Simulation summary

monoclinic ZnAl₂SnN₄ in Pm, monoclinic by RPA@r2SCAN -> formation energy -0.78 eV per atom
MoTeSe/PtSeTe bilayer by r2SCAN+rVV10 with HSE06 band edges (remark: this method failed a lab check: barrier for holes) -> hole barrier from the lower sheet into the upper 0.849 eV
monoclinic MgBeSe₂ in Cm, monoclinic, p-type transport by HSE06 + spin-orbit coupling -> Seebeck coefficient at 300 K (doping 1e+18 per cm³) 484 μV/K, Seebeck coefficient at 300 K (doping 1e+19 per cm³) 292 μV/K, Seebeck coefficient at 300 K (doping 1e+20 per cm³) 133 μV/K, Seebeck coefficient at 300 K (doping 1e+21 per cm³) 56 μV/K
orthorhombic Sr₃Au₄Zn₄ in Immm, orthorhombic by r2SCAN meta-GGA -> interband ε2 (0.5 eV) 107, interband ε2 (0.75 eV) 49, interband ε2 (1 eV) 25, interband ε2 (1.25 eV) 16, interband ε2 (1.5 eV) 16, interband ε2 (2 eV) 11
Cu2P in Fm-3m by revTPSS -> volume 13.2 Å³ per atom
monoclinic Ba₄GaNbO₈ in P2₁/c, monoclinic by r2SCAN meta-GGA -> electron effective mass 1.80 electron masses
orthorhombic Sr₂MgMoN₄ in Pmmn, orthorhombic by r2SCAN meta-GGA -> quadrupole coupling size (Mg) 4.95 MHz, highest NQR line (Mg) 1.46 MHz, field gradient Vzz (Mo) -9.20 ×10²¹ V/m², field gradient's asymmetry (Mo) 0.10, quadrupole coupling size (Mo) 4.90 MHz, highest NQR line (Mo) 1.47 MHz
monoclinic ZnMnF₄ in P2₁/c, monoclinic by r2SCAN+U -> electron mass (at 6° from [101]) 0.48 m_e, electron mass (at 6° from [10−1]) 0.51 m_e, electron mass (along b) 0.52 m_e
tetragonal MgFeGe in P4/nmm, tetragonal by r2SCAN meta-GGA -> field gradient Vzz (Ge) -3.50 ×10²¹ V/m², field gradient's asymmetry (Ge) 0.00, quadrupole coupling size (Ge) 16.6 MHz, highest NQR line (Ge) 2.77 MHz
orthorhombic GaTaO₄ (gallium tantalate) in Pna2₁, orthorhombic by r2SCAN meta-GGA -> elastic constant (C44) 111 GPa, elastic constant (C55) 79.1 GPa, elastic constant (C66) 76.2 GPa
B2 RuAl in Pm-3m, neutral Al vacancy, Al-rich by r2SCAN meta-GGA -> unrelaxed formation energy 4.94 eV
LaAgOSe in P4/nmm, +2% uniaxial strain along [001] by vdW-DF2 -> volume 22.4 Å³ per atom
orthorhombic CaPdGa₄ in Pmma, orthorhombic by r2SCAN meta-GGA -> plasma frequency 4.52 eV, rms Fermi velocity 6.57 ×10⁵ m/s, resistivity times mean free path 17.4 ×10⁻¹⁶ Ω m², lowest plasma frequency 4.29 eV, highest plasma frequency 4.72 eV, resistivity times mean free path along best axis 16.8 ×10⁻¹⁶ Ω m²
YZr2Nb in P4/mmm by r2SCAN meta-GGA -> electrons per atom (filled shells, Y 4d) 2.1, band centre from the Fermi level (filled shells, Y 4d) -1.13 eV, electrons per atom (filled shells, Zr 4d) 3.1, band centre from the Fermi level (filled shells, Zr 4d) -1.32 eV, electrons per atom (filled shells, Nb 4d) 4.4, band centre from the Fermi level (filled shells, Nb 4d) -1.36 eV
C2/m NbSb₂(101̄)/Pm3̄m ScPt₃(111) by r2SCAN+rVV10 -> work of separation 2.28 J/m², shortest distance across 2.56 Å, contact potential -0.10 eV
GaSe in P-6m2 by r2SCAN+rVV10 -> lattice thermal conductivity along a at 300 K by the Boltzmann equation in r2SCAN 25.96 W/(m K), lattice thermal conductivity along b at 300 K by the Boltzmann equation in r2SCAN 25.96 W/(m K), lattice thermal conductivity along c at 300 K by the Boltzmann equation in r2SCAN 1.69 W/(m K), free path beyond which half of the heat is carried at 300 K by the Boltzmann equation in r2SCAN 136.9 nm, mean lattice thermal conductivity with one isotope of each element at 300 K by the Boltzmann equation in r2SCAN 18.80 W/(m K), share of the heat-carrying phonons' scattering that is by four-phonon collisions at 300 K by the Boltzmann equation in r2SCAN 9.0 %; vs experiment: thermal conductivity 16.2 W/(m K) (single crystal, in the basal plane, 300 K, read from curves of Guseinov & Rasulov 1966), thermal conductivity 2 W/(m K) (single crystal, along c, 300 K, read from curves of Guseinov & Rasulov 1966)
orthorhombic Co₃PdGa₄ in Pmmm, orthorhombic by r2SCAN meta-GGA -> plasma frequency 4.47 eV, rms Fermi velocity 6.05 ×10⁵ m/s, resistivity times mean free path 15.7 ×10⁻¹⁶ Ω m², lowest plasma frequency 3.13 eV, highest plasma frequency 5.28 eV, resistivity times mean free path along best axis 11.1 ×10⁻¹⁶ Ω m²
Pb2ZrTiO6 in R3m, electrons by r2SCAN + spin-orbit coupling -> Seebeck coefficient at 600 K (doping 1e+18 per cm³) -765 μV/K, Seebeck coefficient at 600 K (doping 1e+19 per cm³) -567 μV/K, Seebeck coefficient at 600 K (doping 1e+20 per cm³) -370 μV/K, Seebeck coefficient at 600 K (doping 1e+21 per cm³) -183 μV/K
A15 Mo₃Ge, Ge 3d core electrons, reference: germanium, in space group 227 by r2SCAN meta-GGA -> binding energy from the Fermi level 29.18 eV, binding energy shift -0.18 eV, initial state part of the shift 0.08 eV, screening part of the shift -0.26 eV
triclinic BaCdAs₂O₇ in P1̄, triclinic by r2SCAN meta-GGA -> bulk over shear modulus 2.39, longitudinal sound speed 4.39 km/s, transverse sound speed 2.27 km/s, mean sound speed 2.55 km/s, Debye temperature 310 K, minimum lattice thermal conductivity 0.83 W/(m K)
monoclinic ScV₂O₆ in Cm, monoclinic by HSE06 hybrid DFT -> sizes of the largest moments within atomic spheres (V) 0.70 μB
monoclinic Cs₃LiIrO₄ in C2/c, monoclinic by r2SCAN shifted to the HSE06 gap -> refractive index at 589 nm (at 8° from c) 1.98, refractive index at 589 nm (along b) 1.98, refractive index at 589 nm (nearly perpendicular to the bc plane) 2.14
tetragonal CrTaF₆ in I4/mmm, tetragonal, (0 0 1) surface, F termination above CrTaF₄ by r2SCAN meta-GGA -> moment within spheres of topmost atoms (Cr) 3.03 μB, moment within spheres of topmost atoms (Ta) 0.35 μB
monoclinic CaV₂O₆ (calcium metavanadate) in C2/m, monoclinic, Mo dopant on a vanadium site by r2SCAN with HSE06 band edges -> emission width at 300 K (hole capture at charge 0) 0.51 eV